DFT results

NaSi3BO8 [P-1] by GGA-PBE => bulk modulus 68 GPa [measured: bulk modulus 68.7 GPa (triclinic feldspar, B ordered in T1o, high-pressure powder X-ray diffraction)]
tetragonal Zr₄AgGa [I422, tetragonal] by HSE (remark: without LO-TO splitting) => top optical phonon 271 cm⁻¹
CeCdBi2 [I4/mmm] by r2SCAN+rVV10 => volume 28.8 Å³ per atom
monoclinic NbPd₆Pt₂ [C2/m, monoclinic] by r²SCAN (remark: metallic, and in good metals electrons carry most of the heat) => bulk over shear modulus 2.77, longitudinal sound speed 4.79 km/s, transverse sound speed 2.36 km/s, mean sound speed 2.65 km/s, Debye temperature 319 K, minimum lattice thermal conductivity 0.86 W/(m K)
LiLaTe2 [R-3m] by r²SCAN => hole mass (harmonic mean over directions) 0.697 m_e
monoclinic ordered PtSn₀.₅Si₀.₅Se [P2₁, monoclinic], temperature: 900, bands: hse06, carriers: holes, doping: 19 by AMSET without the carriers' screening of phonons (r2SCAN's bands fitted to HSE06's, with spin-orbit coupling) => Seebeck coefficient with 10¹⁹ holes per cm³ at 900 K by AMSET 432 μV/K, peak power factor with holes at 900 K by AMSET along the best axis 81.9 μW/(cm K²), ratio of the best axis's peak power factor with holes at 900 K by AMSET to the worst axis's at that doping 1.9
hexagonal CaPo [P6₃/mmc, hexagonal], H at an interstitial site by the study of a defect (r2SCAN, against HSE06's band edges, with one trapped carrier's self-interaction removed) => defect's formation energy in mid-gap, under the growth that favours it 1.90 eV
cubic MgTiCo₄ [F-43m, cubic] by r²SCAN => density 6.68 g/cm³